DFT results

[PBEsol+DMFT] NbCd3 (space group Pm-3m): electronic heat capacity coefficient γ = 4.788 mJ/(mol K²)
[r2SCAN meta-GGA] BiIr4La2Sb3 (space group P-4m2): energy above hull = 74 meV/atom, cohesive energy = 5.27 eV/atom, states at Fermi level = 0.55 per eV per atom, unenhanced Sommerfeld coefficient = 13.0 mJ/(mol K²), density = 12.03 g/cm³, formation energy with spin-orbit coupling = -0.607 eV/atom
[r2SCAN meta-GGA] CrAl2GaS6 (space group C2/c): vibrational entropy (50 K) = 16 J/(mol K), vibrational entropy (100 K) = 64 J/(mol K), vibrational entropy (200 K) = 166 J/(mol K), vibrational entropy (298 K) = 247 J/(mol K), vibrational entropy (600 K) = 407 J/(mol K), vibrational entropy (1000 K) = 532 J/(mol K)
[r2SCAN meta-GGA] Nb2Ca4O9 (space group P2_1/c): vibrational entropy (50 K) = 15 J/(mol K), vibrational entropy (100 K) = 68 J/(mol K), vibrational entropy (200 K) = 194 J/(mol K), vibrational entropy (298 K) = 300 J/(mol K), vibrational entropy (600 K) = 528 J/(mol K), vibrational entropy (1000 K) = 712 J/(mol K)
[PBEsol+DMFT] IrCo3Ag4Te8 (space group R-3m), -3% biaxial strain in the (0001) plane: electronic heat capacity coefficient γ = 22.21 mJ/(mol K²)
[r²SCAN+rVV10] Y2GeSb (space group Cmcm): energy above hull = 70 meV/atom, cohesive energy = 5.02 eV/atom, states at Fermi level = 0.33 per eV per atom, unenhanced Sommerfeld coefficient = 3.12 mJ/(mol K²), density = 5.91 g/cm³, formation energy with spin-orbit coupling = -1.138 eV/atom
[r2SCAN meta-GGA] MgSc2O (space group R-3m): energy above hull = 60 meV/atom, cohesive energy = 4.73 eV/atom, states at Fermi level = 0.63 per eV per atom, unenhanced Sommerfeld coefficient = 6.00 mJ/(mol K²), density = 3.13 g/cm³
[r2SCAN meta-GGA] Li2KAs (space group Pmmn): vibrational entropy (50 K) = 15.2 J/(mol K), vibrational entropy (100 K) = 42.8 J/(mol K), vibrational entropy (200 K) = 88.8 J/(mol K), vibrational entropy (298 K) = 122.4 J/(mol K), vibrational entropy (600 K) = 187.6 J/(mol K), vibrational entropy (1000 K) = 237.6 J/(mol K)
[r²SCAN+rVV10] a-Hf28.7Mg3.5La2.8O65 (remark: a learned potential made the glass): vibrational entropy at 300 K = 2.47 k_B per atom, zero-point energy = 66.6 meV/atom
[r2SCAN meta-GGA] SnIn3Au (space group C2/m): energy above hull = 123 meV/atom, cohesive energy = 2.84 eV/atom, states at Fermi level = 0.42 per eV per atom, unenhanced Sommerfeld coefficient = 4.90 mJ/(mol K²), density = 8.54 g/cm³, formation energy with spin-orbit coupling = -0.074 eV/atom
[r²SCAN, harmonic, at constant volume] SnNi2 (space group P6_3/mmc): harmonic heat capacity at 298 K by r2SCAN = 71.1 J/(mol K)
[r2SCAN meta-GGA] TiZr3Hf3N8 (space group R-3m): energy above hull = 15 meV/atom, cohesive energy = 7.18 eV/atom, states at Fermi level = 0.25 per eV per atom, unenhanced Sommerfeld coefficient = 9.0 mJ/(mol K²), density = 8.88 g/cm³, formation energy with spin-orbit coupling = -1.898 eV/atom
[PBEsol+DMFT] LaSmRh4Si4 (space group Cmmm), +0.5% biaxial strain in the (010) plane: electronic heat capacity coefficient γ = 13.97 mJ/(mol K²)
[PBEsol+DMFT] CuRu2Y3 (space group P4/mmm): electronic heat capacity coefficient γ = 9.450 mJ/(mol K²)
[r2SCAN meta-GGA] quartz-type GaAsO4: volume at 300 K = 13.93 Å³/atom, density at 300 K = 4.14 g/cm³, static bulk modulus = 36 GPa, bulk modulus at 0 K = 36 GPa, bulk modulus at 300 K = 35 GPa, heat capacity at constant pressure at 300 K = 106.2 J/(mol K) [lab value: volume 13.63 Å³/atom (293 K, diffraction), density 4.2 g/cm³ (hexagonal), heat capacity 118.26 J/(mol K) (298 K)]
[r²SCAN+U] La2ZnNiO6 (space group R-3): isochoric heat capacity (50 K) = 34 J/(mol K), isochoric heat capacity (100 K) = 90 J/(mol K), isochoric heat capacity (200 K) = 164 J/(mol K), isochoric heat capacity (298 K) = 200 J/(mol K), isochoric heat capacity (600 K) = 235 J/(mol K), isochoric heat capacity (1000 K) = 244 J/(mol K)
[PBEsol+DMFT] FeZn5Cd (space group Ama2): electronic heat capacity coefficient γ = 10.941 mJ/(mol K²)
[r2SCAN meta-GGA] KBe2BO3F2 (space group R-3c): vibrational entropy (50 K) = 13.5 J/(mol K), vibrational entropy (100 K) = 44.1 J/(mol K), vibrational entropy (200 K) = 101.7 J/(mol K), vibrational entropy (298 K) = 151.2 J/(mol K), vibrational entropy (600 K) = 266.4 J/(mol K), vibrational entropy (1000 K) = 369.0 J/(mol K)
[r2SCAN meta-GGA] In5Hf4Sc (space group P4/mmm): energy above hull = 0.0 meV/atom, cohesive energy = 4.46 eV/atom, states at Fermi level = 0.54 per eV per atom, unenhanced Sommerfeld coefficient = 12.7 mJ/(mol K²), density = 10.3 g/cm³, formation energy with spin-orbit coupling = -0.319 eV/atom
[PBEsol+DMFT] MnLaSiN (space group P4/nmm), -3.6% uniaxial strain along [001], other dimensions held: electronic heat capacity coefficient γ = 25.236 mJ/(mol K²)
[PBEsol+DMFT] MgTaNi2 (space group P4/mmm): electronic heat capacity coefficient γ = 4.916 mJ/(mol K²)
[PBEsol+DMFT] CoHf4P (space group I422): electronic heat capacity coefficient γ = 14.484 mJ/(mol K²)
[DFT (PBEsol)] Hf2NbAlC4 (space group Pmmm): lowest optical phonon at the zone centre (negative if imaginary) = 67.41 cm⁻¹, mean linear thermal expansion coefficient at 300 K = 7.759 10⁻⁶/K, mean Grüneisen parameter at 300 K = 2.096, heat capacity at constant pressure at 300 K = 152.64 J/(mol K), entropy at 298.15 K = 149.20 J/(mol K)
[r²SCAN, harmonic] Sc4SiSe3 (space group I4/mmm), element: Si: ratio of the lowest phonon gap's upper edge to its lower (1 if there is no gap) by r2SCAN = 1.22, zero-point energy by r2SCAN = 35.0 meV per atom, vibrational entropy at 298 K by r2SCAN = 242.4 J/(mol K), mean frequency of Si's vibrations by r2SCAN = 299 cm⁻¹, mean force constant of Si by r2SCAN = 158 N/m, root-mean-square displacement of Si along one axis at 0 K by r2SCAN = 0.0484 Å
[PBEsol+DMFT] ReNiSn (space group F-43m): electronic heat capacity coefficient γ = 18.132 mJ/(mol K²)
[r2SCAN meta-GGA] HfPd8Sb2 (space group Immm): energy above hull = 33 meV/atom, cohesive energy = 4.60 eV/atom, states at Fermi level = 0.34 per eV per atom, unenhanced Sommerfeld coefficient = 8.8 mJ/(mol K²), density = 11.35 g/cm³, formation energy with spin-orbit coupling = -0.568 eV/atom
[DFT (PBEsol)] AlYLa2N (space group P4/mmm): mean linear thermal expansion coefficient at 300 K = 7.817 10⁻⁶/K, mean Grüneisen parameter at 300 K = 1.118, heat capacity at constant pressure at 300 K = 119.10 J/(mol K), entropy at 298.15 K = 178.80 J/(mol K)
[r²SCAN+U] FeTmO3 (space group Pnma): vibrational entropy (50 K) = 7.0 J/(mol K), vibrational entropy (100 K) = 25.0 J/(mol K), vibrational entropy (200 K) = 66.0 J/(mol K), vibrational entropy (298 K) = 101.0 J/(mol K), vibrational entropy (600 K) = 177.5 J/(mol K), vibrational entropy (1000 K) = 238.5 J/(mol K)
[PBEsol+DMFT] Pt2Rh (space group Immm): electronic heat capacity coefficient γ = 16.266 mJ/(mol K²)
[r2SCAN meta-GGA] Ba3Au4In4 (space group Immm): energy above hull = 13 meV/atom, cohesive energy = 3.36 eV/atom, states at Fermi level = 0.39 per eV per atom, unenhanced Sommerfeld coefficient = 10.1 mJ/(mol K²), density = 9.14 g/cm³, formation energy with spin-orbit coupling = -0.696 eV/atom
[r2SCAN meta-GGA] Sc3Cu (space group Pnma): energy above hull = 20 meV/atom, cohesive energy = 4.13 eV/atom, states at Fermi level = 0.38 per eV per atom, unenhanced Sommerfeld coefficient = 3.60 mJ/(mol K²), density = 3.94 g/cm³
[r2SCAN meta-GGA] In3AgSc2 (space group Pmm2): energy above hull = 41 meV/atom, cohesive energy = 3.42 eV/atom, states at Fermi level = 0.56 per eV per atom, unenhanced Sommerfeld coefficient = 7.98 mJ/(mol K²), density = 6.87 g/cm³